| crystal | space group | system | measured | functional | remark | result |
|---|---|---|---|---|---|---|
| ordered ZrSe<sub>0.25</sub>S<sub>0.75</sub> | C2, no. 5 | - | - | GGA-PBEsol | - | reflectance at 589 nm 46.08 %; refractive index at 589 nm 3.324; extinction coefficient at 589 nm 2.442; refractive index at 193 nm 2.526; extinction coefficient at 193 nm 2.178 |
| NbRuC | P3m1, no. 156 | - | - | r²SCAN | doubtful | resistivity from phonons at 300 K (in the basal plane) 109.6 μΩ cm; resistivity from phonons at 300 K (along c) 69.39 μΩ cm; electron-phonon coupling constant λ 2.078; electrons' mean free path at 300 K 0.949 nm |
| CsAlS<sub>2</sub> | C2/c, no. 15 | uniaxial strain ε = +1.6% along [010] | - | GGA-PBEsol | - | energy relative to the unstrained cell 0.432 meV/atom; uniaxial stress, positive in tension 0.285 GPa |
| V<sub>4</sub>GaGe | P4/mmm, no. 123 | biaxially strained by -2% in the (001) plane | - | SevenNet-l3i5 (machine-learned potential) | - | lowest optical phonon at the zone centre (negative if imaginary) 111.7 cm⁻¹ |
| BaAl(BO<sub>3</sub>)F<sub>2</sub> | P-62c, no. 190 | - | optical gap 7.52 eV (UV absorption edge) | HSE | - | calculated band gap 8.30 eV |
| (Zn<sub>x</sub>Mg<sub>1−x</sub>)<sub>2</sub>PN<sub>3</sub> (x = 0.25) | Cmc2<sub>1</sub>, no. 36 | random alloy | - | r²SCAN | - | mean nearest neighbour distances (Zn–N) 2.06 Å; mean nearest neighbour distances (Mg–N) 2.09 Å |
| Tl<sub>2</sub>PbZrS<sub>4</sub> | C2/c, no. 15 | - | - | r2SCAN+rVV10 | - | elastic constant (C46) 11.1 GPa |
| MnPO<sub>3</sub>F·2H<sub>2</sub>O | P-1, no. 2 | - | - | r2SCAN+U+rVV10 | - | rms displacement along one axis at 298 K (Mn) 0.102 Å; rms displacement along one axis at 298 K (H) 0.195 Å; rms displacement along one axis at 298 K (P) 0.094 Å; rms displacement along one axis at 298 K (O) 0.125 Å; rms displacement along one axis at 298 K (F) 0.138 Å |
| double perovskite Sr2MgUO6 | - | - | - | r²SCAN | - | bulk over shear modulus 2.09; longitudinal sound speed 5.54 km/s; transverse sound speed 2.99 km/s; mean sound speed 3.34 km/s; Debye temperature 415 K; minimum lattice thermal conductivity 1.1 W/(m K) |
| cubic In<sub>2</sub>O<sub>3</sub> | - | - | band gap 2.89 eV, band gap 2.9 eV (bixbyite) | GW (G0W0 from r2SCAN) | - | calculated least direct gap 2.86 eV; quasiparticle weight at valence top 0.76; quasiparticle weight at conduction bottom 0.83; calculated band gap with spin-orbit coupling 2.85 eV; calculated least direct gap with spin-orbit coupling 2.85 eV |
| TiNi4 | I4/m | - | - | r2SCAN-L | - | density of states within about 0.2 eV of the Fermi level 1.300 states/eV per atom |
| GeTe | Pnma, no. 62 | - | - | r2SCAN+D4 | - | barrier to sliding 3.16 meV/Å²; barrier to sliding, at the harder gap if there are two 3.16 meV/Å² |
| InAsSe<sub>3</sub> | Cmc2<sub>1</sub>, no. 36 | - | - | GW (G0W0 from r2SCAN) | - | calculated band gap 1.30 eV |
| Ca<sub>10</sub>Se<sub>3</sub>F<sub>16</sub> | Pmm2, no. 25 | - | - | r²SCAN | - | density 3.47 g/cm³; energy above competing phases 46 meV/atom; cohesive energy 5.25 eV/atom |
| Li3Tm3ZrS8 | R-3m | - | - | r2SCAN shifted to the HSE06 gap | - | refractive index at 589 nm (across c) 2.62; refractive index at 589 nm (along c) 2.42 |
| OsSe2 | Pa-3 | (100) surface | - | r2SCAN+rVV10 | - | surface energy 1.52 J/m2 |